The ionization potential of gallium is 6.00 eV. Germanium's ionization potential is 7.90 eV. What is the ionization potential of arsenic? It is 9.79 eV. What is the ionization potential of selenium? It is 9.75 eV.